SevenNet-l3i5 (machine-learned potential) predicts that Cd2OS in Cm has a cell volume per atom of 21.1 Å³/atom.
PET-OMAD-S (machine-learned potential) predicts that monoclinic CuTi₂Sb₂P in No. 8 (remark: doubtful: it relaxed to a cell whose proportions differ from the given one's by over 8%) has a cell volume per atom of 17.8 Å³/atom.
Stillinger-Weber (force field) gives orthorhombic Hg₈SeTe₇ in No. 25 ((001)-plane biaxial strain: +1.2%) a cell volume per atom of 33.3 Å³/atom.
DFT-r2SCAN predicts that monoclinic Ti₈C₄O₃ in No. 12 has a cell volume per atom of 10.5 Å³/atom.
r²SCAN+rVV10 predicts that Ca6Bi2PS in P21/c has a cell volume per atom of 30.2 Å³/atom.
r²SCAN+rVV10 predicts that orthorhombic RbK₂AlAs₂ in No. 72 has a cell volume per atom of 32.0 Å³/atom.
r²SCAN+rVV10 predicts that tetragonal Ca₂SnBi in No. 123 has a cell volume per atom of 28.9 Å³/atom.
AM05 gives Sc4MgAg in P4/mmm a cell volume per atom of 22.3 Å³/atom.
DFT-r2SCAN gives tetragonal CaZnIn₃ in No. 107 a cell volume per atom of 24.7 Å³/atom.
DFT-r2SCAN predicts that monoclinic MnFe₂SnC in No. 12 has a cell volume per atom of 12.6 Å³/atom.
r²SCAN+rVV10 predicts that orthorhombic Ge₂SiS₆ in No. 43 has a cell volume per atom of 22.8 Å³/atom.
Experimentally, PuPt3 (Pm-3m) has a volume of 17.29 Å³/atom (diffraction). DFT-r2SCAN gives cubic PuPt₃ in No. 221 a cell volume per atom of 17.7 Å³/atom.
DFT-r2SCAN predicts that La5Co2Au in I4/mcm has a cell volume per atom of 26.8 Å³/atom.
DFT-r2SCAN predicts that half-Heusler TiPtGe in F-43m has a cell volume per atom of 17.5 Å³/atom.
DFT-PBEsol predicts that Y2CoPdC in P4/mmm (-1% biaxial strain in the (001) plane) has a cell volume per atom of 16.9 Å³/atom.
r²SCAN+U predicts that orthorhombic AuV₂O₆ in No. 72 has a cell volume per atom of 14.8 Å³/atom.
DFT-r2SCAN gives tetragonal Zr₅TaZn₄ in No. 123 a cell volume per atom of 18.9 Å³/atom.
HISS+SOC predicts that orthorhombic Ag₂CdSiS₂Te₂ in No. 42 has a cell volume per atom of 26.6 Å³/atom.
DFT-PBEsol gives cubic BaSrLaRuO₆ in No. 216 (remark: not the ground state) a cell volume per atom of 15.2 Å³/atom.
r²SCAN0 gives SiGe in P63mc a cell volume per atom of 21.0 Å³/atom.
DFT-r2SCAN predicts that monoclinic Ba₂MgAg₆Zn in No. 12 has a cell volume per atom of 26.1 Å³/atom.
DFT-r2SCAN gives monoclinic Pt₁₀CuNi in No. 10 a cell volume per atom of 15.0 Å³/atom.
DFT-r2SCAN gives orthorhombic In₃Ga₃PSb₅ in No. 25 a cell volume per atom of 24.4 Å³/atom.
DFT-r2SCAN gives monoclinic LuSb₃O₉ in No. 11 a cell volume per atom of 12.0 Å³/atom.